formula	symmetry	case	method	remark	result	measured
Rb₂Na₂CeS₄	C2/m	-	r²SCAN+rVV10	-	energy above hull 61 meV/atom; cohesive energy 3.87 eV/atom; density 3.29 g/cm³	-
Al₆Zr₂₄N₁₂F	Amm2	without spin polarization	r²SCAN	-	energy of formation -1.30 eV/atom	-
BaRhSn₅	P4/mmm	-	r²SCAN	-	interband ε2 (0.5 eV) 73; interband ε2 (0.75 eV) 64; interband ε2 (1 eV) 56; interband ε2 (1.25 eV) 39; interband ε2 (1.5 eV) 33; interband ε2 (2 eV) 26	-
RbTlGeOSeS	C2/m	-	r²SCAN+rVV10	-	electrons per atom (filled shells, Ge 4s) 0.9; band centre from the valence band top (filled shells, Ge 4s) -9.14 eV; electrons per atom (filled shells, Ge 4p) 1.3; band centre from the valence band top (filled shells, Ge 4p) -4.41 eV; electrons per atom (filled shells, O 2p) 5.0; band centre from the valence band top (filled shells, O 2p) -4.01 eV	-
Zr₂VPt	P4/mmm	-	r²SCAN with spin–orbit coupling	-	orbital moments (spins along c, Zr) -0.002 μB; orbital moments (spins along c, V) -0.038 μB	-
Ba₃Dy₂O₅Cl₂	I4/mmm	-	r²SCAN shifted to the HSE06 gap	-	refractive index at long wavelengths 1.87; electronic permittivity 3.50; refractive index at 589 nm 1.90; birefringence at long wavelengths 0.005; birefringence at 589 nm 0.005; Abbe number 41	-
(100) ottemannite ditin trisulfide surface	-	terminated by Sn (out of SnS) over S (out of SnS), S, Sn (out of SnS), S (out of SnS) and SnS, from the bulk band edges	r²SCAN+rVV10	-	surface ionization energy 4.79 eV	Sn2S3 (Pnma): surface ionisation energy = 4.66 eV (single crystal, XPS valence band edge and secondary electron cutoff)
Bi3AsTe6	R3m	-	HSE06 with spin–orbit coupling	-	mean electron mass 0.13 m_e	-
(110) Ba₂La₂O₅ surface	Cmce	-	r²SCAN	perhaps lowered by a distortion	surface energy 0.82 J/m2	-
SrBiS₂F	P4/nmm	self-trapped hole polaron	r²SCAN+rVV10	By its imaginary polar vibration the perfect crystal would distort at 0 K, and these numbers are for the undistorted form; no self-trapped carrier was found	trapping energy 0.00 eV	-
(201) Y₂Ni₂In surface	P4/mbm	terminated by Ni over Y	r²SCAN	-	work function 3.53 eV	-
(111) L12 MgPt₃ surface	-	-	r²SCAN	-	surface energy 1.60 J/m2	-
Ni₅SiSe₂	I4/mmm	-	PBEsol+DMFT	-	largest lasting moment of a d shell in the paramagnet 0.088 μB; largest instantaneous moment of a d shell 1.023 μB; mass enhancement of the quasiparticles 1.345	-
Sc₂InAlN₄	Cmmm	-	r²SCAN	without LO-TO splitting	top optical phonon 677 cm-1	-
FeB-type ZrGe(001) deposited on TaN(101̄1) (P6̄m2)	-	-	r²SCAN+rVV10	-	work of separation 3.47 J/m²; shortest distance across 2.40 Å; contact potential -0.49 eV	-
CuCrO2	R-3m	at 600 K	r²SCAN+U	-	lattice thermal conductivity within one 100 nm grain (a) 14 W/(m K); lattice thermal conductivity within one 100 nm grain (b) 14 W/(m K); lattice thermal conductivity within one 100 nm grain (c) 18 W/(m K)	-